Calculated properties

* ZnNi2IrO6 [R3]: r²SCAN+U magnetization M 0.10 μB/atom
* Ca2Y3Mg2 [Cmmm]: r2SCAN meta-GGA magnetization M 0.05 μB/atom
* Y3Sc [Pmmn]: r2SCAN meta-GGA magnetization M 0.69 μB/atom
* Al2TiS4 [P-4m2]: r²SCAN+rVV10 magnetization M 0.00 μB/atom
* Ba2GaSbO6 [Fm-3m]: r2SCAN meta-GGA magnetization M 0.00 μB/atom
* CaDy14SnS24 [R3]: r2SCAN meta-GGA (remark: 4f moments left out) magnetization M 0.00 μB/atom
* PtPdNiGa [Pmmm]: HISS magnetization M 0.24 μB/atom
* CaCoF6 [R-3]: r²SCAN+U (remark: the magnetic order is undecided) magnetization M 0.12 μB/atom
* β-HfMo2O8: HSE06 hybrid DFT magnetization M 0.00 μB/atom
* TiCr2Co9 [R3m]: r2SCAN meta-GGA magnetization M 0.43 μB/atom
* Na2MgGeTe4 [I-4]: r2SCAN meta-GGA magnetization M 0.00 μB/atom
* full-Heusler TiCo2Ge: r2SCAN meta-GGA magnetization M 0.50 μB/atom; vs observed: saturation moment per atom 0.485 μB (L2_1 Heusler, 5 K, SQUID magnetometry)
* In4CrCl6 [P4/mnc]: r²SCAN+U+rVV10 magnetization M 0.00 μB/atom
* Zr2PTe2 [R-3m]: optB86b-vdW magnetization M 0.00 μB/atom
* CaEu3Nb2O9 [P-3m1]: r2SCAN meta-GGA magnetization M 1.40 μB/atom
* CrB-type MnB: revTPSS magnetization M 0.89 μB/atom; vs observed: saturation moment per atom 0.77 μB (10 K, vibrating-sample magnetometry)
* Ga4TiO8 [C2/m]: HSE06 hybrid DFT magnetization M 0.00 μB/atom
* Nb2S3 [C2/m]: r2SCAN meta-GGA magnetization M 0.02 μB/atom
* Zr3CoNi2Zn3 [P-62m]: optB86b-vdW magnetization M 0.00 μB/atom
* SrBeSiO4 [P4_122]: r2SCAN meta-GGA magnetization M 0.00 μB/atom
* BaTcBr6 [C2/m]: r²SCAN+rVV10 magnetization M 0.00 μB/atom
* SrCoTeO6 [C2]: r²SCAN+U magnetization M 0.00 μB/atom
* Zr3TiGa2 [Cmmm]: r2SCAN meta-GGA magnetization M 0.00 μB/atom
* Ag3RuO4 [P4_122]: r2SCAN meta-GGA magnetization M 0.00 μB/atom